DFT results

When CaBi2 (Cmcm) is measured, the volume is 30.82 Å³/atom (diffraction). At the r2SCAN+rVV10 level, CaBi2 in C2/m shows a cell volume per atom of 33.7 Å³/atom.
At the HSE06 + SOC level, PbTe in P63/mmc shows a thermopower S (undoped, a direction, 300 K) of 48 μV K⁻¹, a thermopower S (undoped, a direction, 600 K) of 35 μV K⁻¹, a thermopower S (undoped, a direction, 900 K) of 24 μV K⁻¹, an intrinsic Seebeck coefficient along the c axis at 600 K of -20 μV K⁻¹ and an intrinsic Seebeck coefficient along the c axis at 900 K of -16 μV K⁻¹.
According to PBEsol+DMFT at 600 K with a fixed double counting, paramagnetic, intermetallic Mg2Ni7 in C2/m has a DMFT gap in the paramagnetic phase of 0.0 eV, a DMFT quasiparticle mass enhancement m*/m_b of 1.81, a Sommerfeld coefficient γ per formula unit from DMFT of 58.0 mJ/(mol K²), a largest instantaneous local magnetic moment along one axis from DMFT of 1.00 μB and a largest long-lived local moment along one axis in paramagnetic DMFT of 0.24 μB.
At the r2SCAN level, ScNbPt2Sn2 in Pmn21 shows an elastic constant C44 of 74.5 GPa, an elastic constant C55 of 74.4 GPa and an elastic constant C66 of 55.2 GPa.
According to r2SCAN shifted to the HSE06 gap, GdCu2ScO2Se2 in P4mm has a theoretical absorption onset relative to the band gap of 0.32 eV, a photon energy at which the direct absorption coefficient reaches 10 μm⁻¹ of 2.89 eV, a direct-transition absorption coefficient α(589 nm) of 0.00 per μm and a maximum theoretical PV efficiency for a 0.5-micrometer-thick absorber (direct absorption only) of 11.8 %.
According to HSE06, lithium osmium nitride (Li6OsN4) in P4_2/nmc has a max. abs. magnetic moment per Os atom (within atomic spheres) of 0.69 μB and a max. abs. magnetic moment per N atom (within atomic spheres) of 0.14 μB.
At the r2SCAN level, CrMn2Pt9 in P4/mmm shows an EFG tensor eigenvalue V_zz for Cr of 2.07 ×10²¹ V/m², a (V_xx − V_yy)/V_zz at the Cr site of 0.00, a magnitude of e²qQ/h at the Cr site of 7.50 MHz, a highest Cr NQR frequency of 3.75 MHz, an EFG tensor eigenvalue V_zz for Mn of 0.28 ×10²¹ V/m² and a (V_xx − V_yy)/V_zz at the Mn site of 0.00.
According to PBEsol, strontium mercury fluoride (Sr2HgF6) in Immm has a Debye temperature from elastic constants of 266.6 K.
According to PBEsol, TiSiO4 in F-43m (+3% biaxial strain in the (001) plane, other dimensions held) has a strain energy per atom of 25.60 meV atom⁻¹ and an average in-plane normal stress (+ tensile, − compressive) of 6.527 GPa.
At the r2SCAN level, CaGeF6 in R-3 (at 300 K) shows a percentage ratio of third-order to harmonic forces under classical thermal sampling of 17, a four-phonon scattering as a percentage of all scattering of heat-carrying phonons of 34 and a percentage contribution of tunneling to thermal conductivity of 22.
According to r2SCAN, rhodium diarsenide in P2_1/c has a phonon cutoff frequency of 298 cm^-1, a highest LO phonon frequency at Γ of 298 cm^-1, a ⟨ω_ph⟩ of 202 cm^-1, a Debye temperature from the mean phonon frequency of 387 K, a largest phonon DOS gap of 0 cm^-1 and an energy of zero-point lattice vibrations of 37.5 meV atom⁻¹.
At the r2SCAN+rVV10 level, Li4Ce3Se8 in R-3m shows a m_e* of 46.00 m_0.